Calculated properties

TmZn3 (Pnma, orthorhombic) was studied in r2SCAN, where its formation energy equals -0.4 eV atom⁻¹.

Within PBE, Cs3AuSe (Pnma) is found to have a formation energy of -0.7 eV atom⁻¹.

Within r2SCAN, BaMnRuSb2 (P4/nmm, tetragonal) is found to have a formation energy of -0.6 eV atom⁻¹.

Rb9Rh2O9 (C2/m, monoclinic) was studied in r2SCAN, where its formation energy equals -1.2 eV atom⁻¹.

Within r2SCAN, NaCu2F6 (Imma) is found to have a formation energy of -2.0 eV atom⁻¹.

In experiments on Ba(IO3)2 (C2/c), the formation enthalpy is -1027 kJ/mol, or -1.183 eV/atom (compiled standard thermochemical table). Within PBE, Ba(IO3)2 (Fdd2, orthorhombic) is found to have a formation energy of -1.0 eV atom⁻¹.

half-Heusler DyPtBi was studied in r2SCAN (remark: doubtful: it includes the strain energy of another functional's geometry), where its formation energy equals -1.0 eV atom⁻¹.

Within PET-OMAD-S (machine-learned potential), SrCd2Ga2 (I4/mmm, tetragonal) is found to have a formation energy of -0.4 eV atom⁻¹.

When SnSe (Pnma) is measured, the formation enthalpy is -88.7 kJ/mol (298.15 K). Within r2SCAN, orthorhombic SnSe (Pnma, orthorhombic) is found to have a formation energy of -0.5 eV atom⁻¹.

Within r2SCAN, VZrTi2N4 (P4/mmm, tetragonal) is found to have a formation energy of -1.7 eV atom⁻¹.

Sr2NiRhO6 (I4/m, tetragonal) was studied in r2SCAN, where its formation energy equals -1.8 eV atom⁻¹.

Li2Mg2In (R3m, rhombohedral) was studied in r2SCAN, where its formation energy equals -0.2 eV atom⁻¹.

Within r2SCAN, LiMoCrAl5 (P4/mmm, tetragonal) is found to have a formation energy of -0.2 eV atom⁻¹.

TaRhCo2 (P4/mmm, tetragonal) was studied in r2SCAN, where its formation energy equals -0.2 eV atom⁻¹.

NaBaAu3Sb2 (R-3m, rhombohedral) was studied in r2SCAN+rVV10, where its formation energy equals -0.6 eV atom⁻¹.

Within r2SCAN, Th2Pd (I4/mcm, tetragonal) is found to have a formation energy of -0.5 eV atom⁻¹.

YZrF7 (P21/m, monoclinic) was studied in r2SCAN, where its formation energy equals -4.2 eV atom⁻¹.

SnCu2 (I4/mmm, tetragonal) was studied in PBE, where its formation energy equals 0.1 eV atom⁻¹.

Within r2SCAN+rVV10, BaCeAs2 (R-3m, rhombohedral) is found to have a formation energy of -1.5 eV atom⁻¹.

Within r2SCAN+rVV10, Au2WTe4 (I-42m) is found to have a formation energy of 0.0 eV atom⁻¹.

Y3CdO (Pm-3m, cubic) was studied in r2SCAN, where its formation energy equals -1.5 eV atom⁻¹.

A nanosheet of MgSnS2 was studied in PBE+SOC (remark: doubtful: it includes the strain energy of another functional's geometry), where its formation energy equals -0.7 eV atom⁻¹.

CoB (P6/mmm, hexagonal) was studied in r2SCAN, where its formation energy equals 0.0 eV atom⁻¹.

Within r2SCAN, HfWO5 (Pmc21, orthorhombic) is found to have a formation energy of -2.7 eV atom⁻¹.

Within PET-OMAD-S (machine-learned potential), In2NP (P-4m2, tetragonal) is found to have a formation energy of 0.0 eV atom⁻¹.

K2BaCoO4 (I-42m, tetragonal) was studied in r2SCAN+U, where its formation energy equals -1.7 eV atom⁻¹.

Within r2SCAN, Na3BaSrN (R3m, rhombohedral) is found to have a formation energy of -0.3 eV atom⁻¹.

Fe4F13 (Cm, monoclinic) was studied in r2SCAN+U, where its formation energy equals -2.4 eV atom⁻¹.

NH4BI4 (I41/a) was studied in r2SCAN, where its formation energy equals -0.3 eV atom⁻¹.

Within r2SCAN, YbAcBe2Si2 (P63/mmc) is found to have a formation energy of -0.5 eV atom⁻¹.

Within r2SCAN, In8Al3GaP12 (P1, triclinic) (remark: doubtful: it includes the strain energy of another functional's geometry) is found to have a formation energy of -0.5 eV atom⁻¹.

Within r2SCAN, LiZrIrPt (F-43m) is found to have a formation energy of -0.8 eV atom⁻¹.